Within HSE12, trigonal NbWMoS₆ (space group P3m1, no. 156) is found to have a density of states within about 0.4 eV of the Fermi energy of 0.203 states/eV per atom.
Within HSE06+D3(BJ), Se substituting for S (site 1 of 4) in ZrTaMo2S8 (space group P-6m2) (1 in 32) is found to have a density of states within about 0.4 eV of the Fermi energy of 0.181 states/eV per atom.
In5B2Sb7 (space group I-4m2) was studied in HSE06, where its density of states within about 0.4 eV of the Fermi energy equals 0.069 states/eV per atom.
Within vdW-DF3-opt1, the neutral point defect V_{Ag} in monoclinic Sr₆AgIn (space group C2/m, no. 12) (32-atom cell) is found to have a density of states within about 0.4 eV of the Fermi energy of 1.043 states/eV per atom.
orthorhombic NbSn₂ (space group Fddd, no. 70) (at 1 GPa) was studied in r²SCAN, where its density of states within about 0.4 eV of the Fermi energy equals 0.491 states/eV per atom.
tetragonal YbRu₂P₂ (space group I4/mmm, no. 139) was studied in HSE06, where its density of states within about 0.4 eV of the Fermi energy equals 0.273 states/eV per atom.
L21 Co₂FeSi was studied in PBEsol+SOC, where its density of states within about 0.4 eV of the Fermi energy equals 1.126 states/eV per atom, its maximum site-projected spin moment equals 2.697 μB and its highest atom-resolved orbital moment mL in absolute value equals 0.067 μB. In experiments on it, the ordered moment is 2.6 μB (L2_1 full Heusler, for Fe, 300 K, XMCD at L2).
Within MVS, tetragonal ordered WFe₃Si₀.₅Ge₁.₅ (space group I4mm, no. 107) (-2.4% biaxial strain in the (001) plane) is found to have a density of states within about 0.4 eV of the Fermi energy of 0.660 states/eV per atom.
The point defect Pb_{Ir} in orthorhombic IrCuAl₂ (space group Cmme, no. 67) (12.5% Pb) was studied in GGA-PBEsol, where its density of states within about 0.4 eV of the Fermi energy equals 0.280 states/eV per atom.
Cu substituting for Pd (4-fold site) in La2Pd3AgP4 (space group C222) (1 in 9) was studied in HSE06, where its density of states within about 0.4 eV of the Fermi energy equals 0.251 states/eV per atom.
cubic SrWO₃ was studied in r2SCAN-L, where its density of states within about 0.4 eV of the Fermi energy equals 0.360 states/eV per atom.
Within r²SCAN, L12 Fe3Ga (space group Pm-3m) is found to have a density of states within about 0.4 eV of the Fermi energy of 0.461 states/eV per atom, an electron spin polarization in an energy window around EF of -45.47 %, a G_VRH of 57.53 GPa, a modulus of elasticity (Hill average) of 155.3 GPa, a single-crystal elastic constant C11 of 192.1 GPa and a single-crystal elastic constant C12 of 162.3 GPa.
Within r²SCAN, monoclinic Zr₈AgAuIn₂ (space group C2/m, no. 12) is found to have a density of states within about 0.4 eV of the Fermi energy of 0.862 states/eV per atom.
monoclinic AgAu₃Cu₂Sn₂ (space group Pm, no. 6) was studied in AM05, where its density of states within about 0.4 eV of the Fermi energy equals 0.328 states/eV per atom.
Within HSE06, the point defect Si_{Ga} in rhombohedral ordered Ca₂AgIn₀.₅Ga₀.₅ (space group R-3m, no. 166) (1 in 4) is found to have a density of states within about 0.4 eV of the Fermi energy of 0.494 states/eV per atom.
The point defect Y_{Ca} in hexagonal CaPd₂Ga₃ (space group P6/mmm, no. 191) (1 in 6) was studied in HISS, where its density of states within about 0.4 eV of the Fermi energy equals 0.331 states/eV per atom.